Q: What does r²SCAN give for Hf2Pd3Ag (space group No. 99) (uniaxially strained by +1% along [001])?
A: The a-axis lattice constant is 3.434 angstrom, the c-axis lattice parameter is 8.782 angstrom, the volumetric mass density is 12.57 g/cm^3, the average nearest-neighbor distance is 2.791 angstrom, the shortest bond length from Hf to its first coordination sphere is 2.741 angstrom and the longest center-to-vertex distance in the Hf coordination polyhedron is 3.090 angstrom.

Task: estimate the r²SCAN result for MnAu4Ag (space group No. 123) (remark: not the ground state).
Answer: a-axis lattice constant 3.430 angstrom and c-axis lattice parameter 8.810 angstrom

Task: estimate the r²SCAN result for Sc2Pt2Zn (space group C2/m).
Answer: a-axis lattice constant 6.974 angstrom, lattice constant b 7.679 angstrom, c-axis lattice parameter 4.227 angstrom, volumetric mass density 10.06 g/cm^3, average nearest-neighbor distance 2.635 angstrom and mean interatomic distance between platinum and its 10 nearest neighbouring atoms 2.783 angstrom

Task: estimate the PBEsol result for an Al substitutional in rhombohedral Sb (space group No. 166) (sublattice concentration 1/32).
Answer: a-axis lattice constant 4.278 angstrom, c-axis lattice parameter 11.13 angstrom, ⟨d⟩ from the doped site to its 6 NNs 2.970 angstrom and per-atom volume change ΔV/V0 -1.185 %

Task: estimate the r²SCAN result for NbAu3 (space group P4/mmm).
Answer: a-axis lattice constant 2.913 angstrom, c-axis lattice parameter 8.234 angstrom, volumetric mass density 16.25 g/cm^3 and average nearest-neighbor distance 2.887 angstrom

Task: estimate the r²SCAN result for Ti2Ga (space group No. 139).
Answer: a-axis lattice constant 3.186 angstrom and c-axis lattice parameter 9.556 angstrom

Q: What does HSE06 give for Cs2Sr2PAs (space group P4mm) (-0.75% biaxial strain in the (001) plane)?
A: The a-axis lattice constant is 5.390 angstrom, the c-axis lattice parameter is 8.261 angstrom, the volumetric mass density is 3.784 g/cm^3, the average nearest-neighbor distance is 3.252 angstrom, the shortest bond length from Cs to its first coordination sphere is 3.584 angstrom and the longest center-to-vertex distance in the Cs coordination polyhedron is 3.613 angstrom.

Task: estimate the r²SCAN result for a Sn-on-W substitution (site 1 of 2) in Ta3W4N7 (space group No. 187) (25% Sn doping).
Answer: a-axis lattice constant 2.931 angstrom, c-axis lattice parameter 21.13 angstrom, ⟨d⟩ from the doped site to its 6 NNs 2.693 angstrom and per-atom volume change ΔV/V0 7.662 %

Task: estimate the HSE06 result for CaMgTi4O10 (space group Amm2) (-1% uniaxial strain along [001]).
Answer: a-axis lattice constant 11.45 angstrom, lattice constant b 3.729 angstrom, c-axis lattice parameter 10.37 angstrom, volumetric mass density 3.121 g/cm^3, average nearest-neighbor distance 1.831 angstrom and shortest bond length from O to its first coordination sphere 1.650 angstrom

Task: estimate the HSE06 result for VCoGe (space group No. 216).
Answer: a-axis lattice constant 5.439 angstrom, volumetric mass density 7.533 g/cm^3, average nearest-neighbor distance 2.355 angstrom and mean interatomic distance between germanium and its 4 nearest neighbouring atoms 2.355 angstrom

Task: estimate the r²SCAN result for ThSi2-type YSi2 (space group No. 141) ((001) plane strained biaxially by +1.2%).
Answer: a-axis lattice constant 4.025 angstrom, c-axis lattice parameter 14.29 angstrom, volumetric mass density 4.163 g/cm^3, average nearest-neighbor distance 2.590 angstrom, shortest bond length from Si to its first coordination sphere 2.343 angstrom and longest center-to-vertex distance in the Si coordination polyhedron 2.371 angstrom
In experiments on unstrained YSi2 (alpha-ThSi2 type, I41/amd), a = 4.04, c = 13.42 Å. In experiments on unstrained YSi2 (tetragonal, I41/amd), the density is 4.39 g/cm³ (theoretical density).

Q: What does HSE06 give for chalcopyrite ZnSnP2 (space group No. 122) ((001) plane strained biaxially by -2%)?
A: The a-axis lattice constant is 5.552 angstrom, the c-axis lattice parameter is 11.55 angstrom, the volumetric mass density is 4.589 g/cm^3, the average nearest-neighbor distance is 2.408 angstrom, the shortest bond length from Sn to its first coordination sphere is 2.500 angstrom and the longest center-to-vertex distance in the Sn coordination polyhedron is 2.500 angstrom.
As measured, unstrained ZnSnP2 (chalcopyrite, I-42d) has a = 5.65, c = 11.3 Å (298 K) and a density of 4.52 g/cm³ (298 K, X-ray).

Q: What does RPBE give for Os (space group No. 194)?
A: The a-axis lattice constant is 2.764 angstrom and the c-axis lattice parameter is 4.360 angstrom.
As measured, it has a = 2.734, c = 4.32 Å (299 K).

Task: estimate the PBEsol result for CoNi5 (space group No. 123) ((001) plane strained biaxially by +1.5%).
Answer: a-axis lattice constant 2.479 angstrom, c-axis lattice parameter 10.27 angstrom, volumetric mass density 9.275 g/cm^3, average nearest-neighbor distance 2.442 angstrom, shortest bond length from Co to its first coordination sphere 2.442 angstrom and longest center-to-vertex distance in the Co coordination polyhedron 2.479 angstrom

Task: estimate the r²SCAN result for a Cd-on-Ir substitution in Sr4IrO6 (space group No. 167) (sublattice concentration 1/4).
Answer: a-axis lattice constant 9.855 angstrom, c-axis lattice parameter 11.88 angstrom, ⟨d⟩ from the doped site to its 6 NNs 2.316 angstrom and per-atom volume change ΔV/V0 2.400 %

Q: What does HSE06 give for InAl3Sb2P2 (space group No. 156)?
A: The a-axis lattice constant is 4.179 angstrom, the c-axis lattice parameter is 13.76 angstrom, the volumetric mass density is 3.999 g/cm^3, the average nearest-neighbor distance is 2.475 angstrom, the shortest bond length from Al to its first coordination sphere is 2.372 angstrom and the longest center-to-vertex distance in the Al coordination polyhedron is 2.666 angstrom.

Q: What does r²SCAN+D3(BJ) give for a F-on-O substitution (site 1 of 4) in CdSn3O4 (space group No. 11) (sublattice concentration 1/16)?
A: The a-axis lattice constant is 7.788 angstrom, the lattice constant b is 3.696 angstrom, the c-axis lattice parameter is 9.525 angstrom, the ⟨d⟩ from the doped site to its 4 NNs is 2.406 angstrom and the per-atom volume change ΔV/V0 is -1.257 %.

Task: estimate the r²SCAN result for Cs2Pd2PtSe4 (space group Fmmm) (+0.75% biaxial strain in the (010) plane).
Answer: a-axis lattice constant 6.568 angstrom, lattice constant b 11.31 angstrom, c-axis lattice parameter 14.51 angstrom, volumetric mass density 6.098 g/cm^3, average nearest-neighbor distance 2.772 angstrom and shortest bond length from Cs to its first coordination sphere 3.824 angstrom

Q: What does r²SCAN give for Cu5Si (space group No. 65)?
A: The a-axis lattice constant is 3.615 angstrom, the lattice constant b is 10.56 angstrom, the c-axis lattice parameter is 3.629 angstrom, the volumetric mass density is 8.288 g/cm^3 and the average nearest-neighbor distance is 2.505 angstrom.
In experiments on Cu5Si (γ, β-Mn type, P4132), the density is 7.94 g/cm³.

Q: What does r²SCAN give for CsBiSe2 (space group No. 160)?
A: The a-axis lattice constant is 4.328 angstrom, the c-axis lattice parameter is 25.38 angstrom, the volumetric mass density is 6.046 g/cm^3, the average nearest-neighbor distance is 3.132 angstrom and the mean interatomic distance between selenium and its 3 nearest neighbouring atoms is 2.983 angstrom.

Q: What does r²SCAN+D3(BJ) give for ZrTaSn2Se8 (space group No. 10)?
A: The a-axis lattice constant is 9.093 angstrom, the lattice constant b is 3.721 angstrom, the c-axis lattice parameter is 9.143 angstrom, the volumetric mass density is 6.149 g/cm^3, the average nearest-neighbor distance is 2.646 angstrom and the conventional unit-cell parameter β is 94.91 deg.

Task: estimate the r²SCANh result for ErSi (space group No. 63).
Answer: a-axis lattice constant 4.218 angstrom, lattice constant b 10.404 angstrom and c-axis lattice parameter 3.779 angstrom
In experiments on it, a = 4.195, b = 10.353, c = 3.779 Å (diffraction, on the paper's own axes).

Q: What does r²SCAN give for VCo5Al2 (space group No. 166) (remark: doubtful)?
A: The a-axis lattice constant is 4.027 angstrom, the c-axis lattice parameter is 19.66 angstrom, the volumetric mass density is 7.206 g/cm^3 and the average nearest-neighbor distance is 2.452 angstrom.

Task: estimate the r²SCAN result for SrMg2Rh2 (space group No. 127).
Answer: a-axis lattice constant 7.797 angstrom, c-axis lattice parameter 3.099 angstrom, volumetric mass density 6.030 g/cm^3, average nearest-neighbor distance 2.785 angstrom and minimum nearest-neighbour distance 2.745 angstrom